DFT results

Task: estimate the r2SCAN+rVV10 result for AgInTeS [Cc] (at 300 K).
Answer: median mean free path Λ of thermal energy carriers 35 nm, thermal-conductivity-weighted median phonon group velocity 1.5 km s⁻¹ and median lifetime of the phonons responsible for heat conduction 19 ps

Task: estimate the HSE06 with spin–orbit coupling result for hole carriers in ordered ZnSe₀.₂S₀.₈ [P3m1, No. 156].
Answer: 600 K Seebeck coefficient when doped to 1e+18 carriers per cubic centimeter 483 uV/K, 600 K Seebeck coefficient when doped to 1e+19 carriers per cubic centimeter 290 uV/K, 600 K Seebeck coefficient when doped to 1e+20 carriers per cubic centimeter 137 uV/K and 600 K Seebeck coefficient when doped to 1e+21 carriers per cubic centimeter 48 uV/K

Q: What does HSE06 give for Sn hopping between interstitial positions in rock-salt magnesium oxide (q = +4)?
A: The barrier to long-range migration in three dimensions is 3.30 eV.

Task: estimate the r²SCAN result for PbGa₂O₄ [Ama2, No. 40].
Answer: mean force-constant self-term for Pb 119 N/m, mean force-constant self-term for Ga 373 N/m and mean force-constant self-term for O 229 N/m

Task: estimate the r2SCAN+rVV10 result for amorphous TiZnTaOx (Ti:Zn:Ta = 76:17:7) (remark: a learned potential made the glass).
Answer: volumetric mass density 4.59 g/cm3

Q: What does r2SCAN+U give for Ag2FeCrO4 [P-3m1]?
A: The mean atoms-in-molecules (AIM) charge on Ag is 0.52 e, the mean atoms-in-molecules (AIM) charge on Fe is 1.92 e, the mean atoms-in-molecules (AIM) charge on Cr is 1.86 e and the mean atoms-in-molecules (AIM) charge on O is -1.21 e.

Q: What does r2SCAN and r2SCAN+rVV10 give for SrLaAgSe₂S [Cmcm, No. 63]?
A: The ε_∞ is 6.36, the phonon contribution to the static permittivity is 8.74, the real part of the refractive index is 2.52, the birefringence is 0.110, the reflectance in the transparent region below the gap is 0.187 and the electronic dipole polarizability is 23.9 Å³ per formula unit.

Task: estimate the PBEsol result for beta-sodium disulfide [P6₃/mmc, No. 194] (+3% isotropic strain within the (0001) plane).
Answer: a-axis length 4.590 angstrom, c-axis length 9.905 angstrom, crystal density 2.023 g/cm3, mean NN distance 2.543 angstrom, shortest S–neighbor distance in the first coordination shell 2.157 angstrom and first-shell S bond distance (max.) 2.157 angstrom
In experiments on unstrained NaS (β, Li2O2 type, P63/mmc), the density is 2.05 g/cm³. In experiments on unstrained NaS (P63/mmc), a = 4.494, c = 10.228 Å (X-ray rotation and powder photographs).

Q: What does r2SCAN with HSE06 band edges give for the point defect Cl(O) in SrLa₂O₄ [Fd3̄m, No. 227] (at the allowed chemical potentials that minimize its formation energy) (remark: further charges may be stable)?
A: The E_form at the VBM (q = +1) is -3.43 eV and the E_form at the VBM (q = -1) is 6.75 eV.

Q: What does r²SCAN give for Eu₂AgSi₃ [Fddd, No. 70]?
A: The real dielectric function ε_1(633 nm) is 11 and the ε″(633 nm) is 12.

Q: What does r²SCAN give for fluorite-type strontium chloride?
A: The modulus of rigidity (G) is 15 GPa and the modulus of elasticity is 40 GPa.
Experimentally, SrCl2 (Fm-3m) has a shear modulus of 14.69 GPa (fluorite, 300 K, Hill average from single-crystal constants, resonance).

Q: What does r2SCAN+U give for Ag₃CrF₈ [C222, No. 21]?
A: The density of states at the Fermi energy is 0.11 per eV per atom.

Q: What does r2SCAN+rVV10 with HSE06 band edges give for Te on Cd's site in MgCd4Te5 [R3m] (site 3a at 0 0 0.4, in the growth that favours it most) (remark: further charges may be stable)?
A: The E_form at the VBM (q = +2) is 1.02 eV, the E_form at the VBM (q = +1) is 1.15 eV, the E_form at the VBM (q = 0) is 1.59 eV, the E_form at the VBM (q = -1) is 2.89 eV and the E_form at the VBM (q = -2) is 4.07 eV.

Q: What does HSE06 give for Ca₃HfZr₂N₆ [C2/m, No. 12]?
A: The computed E_g is 1.41 eV.

Task: estimate the mBEEF result for Mg₄FeSTe₄ [I4̄, No. 82].
Answer: magnetic moment 0.40 μ_B/atom

Q: What does r2SCAN with HSE06 band edges give for Si on O's site in cubic Sc2O3 [Ia-3] (remark: further charges may be stable)?
A: The ZPL (h⁺ capture at q = 0) is 3.43 eV.

Task: estimate the r²SCAN result for La₂Cu₃Al₅ [Ibam, No. 72].
Answer: color coordinate L* 77, CIE a* 2, CIELAB yellow-blue coordinate b* -3 and chroma C* 4

Task: estimate the r²SCAN result for Ta₅NbC₆ [C2/m, No. 12].
Answer: Nb-site V_zz -0.17 ×10²¹ V/m², niobium electric field gradient (EFG) asymmetry parameter 0.75, magnitude of the Nb quadrupole coupling constant 1.35 MHz and highest ν_NQR(Nb) 0.215 MHz

Q: What does r²SCAN give for Co5Ge3 [C2/c]?
A: The enthalpy of formation is 0.00 eV/atom.

Task: estimate the EV93 result for Sr₂AgO₂Cl [R3̄m, No. 166] (remark: doubtful).
Answer: hole effective mass (harmonic mean over directions) 6.027 m0

Q: What does r2SCAN with HSE06 band edges give for ZnO(101̄0) contacted by Pt₃Ga (remark: this method failed its lab check)?
A: The E_c − E_F at the interface is 0.24 eV and the E_F − E_v at the interface is 2.26 eV.

Q: What does EAM (force field) give for FePdCu₂ [P4mm, No. 99]?
A: The softest optical mode frequency at q = 0 (negative if unstable) is 116.7 1/cm.

Q: What does r2SCAN shifted to the HSE06 gap give for Li₅PaS₅ [C2/m, No. 12]?
A: The n (λ = 589 nm, E at 29° to a) is 2.34, the RI at 589 nm (49° from the c axis) is 2.37 and the refractive index along the b axis at 589 nm is 2.39.

Q: What does r²SCAN give for Sr4MgTi3O12 [Im-3m]?
A: The real dielectric function ε_1(633 nm) is 3.0 and the ε″(633 nm) is 0.22.

Q: What does r2SCAN+rVV10 give for pyrite-type rhodium diselenide [Pa3̄, No. 205]?
A: The a-axis length is 6.025 angstrom.
Experiment gives it a = 5.964 Å (C2).

Q: What does HSE06 give for the neutral point defect Va(P) in CdSnPAs [P1, No. 1] (32 atoms/cell) (remark: doubtful: a hybrid seldom loses a moment, so this one has probably kept a false state from its start)?
A: The computed maximum gap around the Fermi energy is 0.363 eV, the computed highest occupied to lowest unoccupied eigenvalue gap is 0.000 eV, the total spin moment per cell is 0.000 μ_B and the largest local magnetic moment (spin contribution) is 0.000 μ_B.

Q: What does r2SCAN with HSE06 band edges give for the point defect Va(Cu) in Cu₂In₂TeS₃ [C2, No. 5] (at the allowed chemical potentials that minimize its formation energy)?
A: The E_form at the VBM (q = 0) is 0.82 eV and the E_form at the VBM (q = -1) is 0.87 eV.

Q: What does r2SCAN+D3(BJ) give for ZrSSe [Pmn2₁, No. 31]?
A: The atomic volume is 24.6 Å3/atom.

Q: What does r²SCAN give for Zr₃NiIrAuAl₃ [P6̄, No. 174]?
A: The ε_2 at 3 eV excluding the intraband (Drude) term is 15 and the ε_2 at 5 eV excluding the intraband (Drude) term is 9.8.

Task: estimate the rVV10 result for FeIr₆Cu [P4/mmm, No. 123] (uniaxial [110] strain of -3.6%).
Answer: density of states within about 0.2 eV of the Fermi energy 1.401 states/eV per atom, spin polarization ratio near the Fermi energy 16.33 %, largest local magnetic moment (spin contribution) 2.345 μ_B, total energy per atom referenced to zero strain 23.09 meV atom⁻¹ and uniaxial stress σ (positive in tension) -15.03 GPa

Q: What does r2SCAN+rVV10 with HSE06 band edges give for cubic YbHg(110)/bixbyite Tm₂O₃(110) (remark: this method failed a lab check: a barrier's change between two metals on one substrate; 4f levels left out)?
A: The E_c − E_F at the interface is 1.21 eV and the E_F − E_v at the interface is 4.44 eV.

Q: What does PET-MAD-S 1.6 (machine-learned potential) give for SnPb5C4Ge2 [P1]?
A: The bulk elastic modulus is 69 GPa.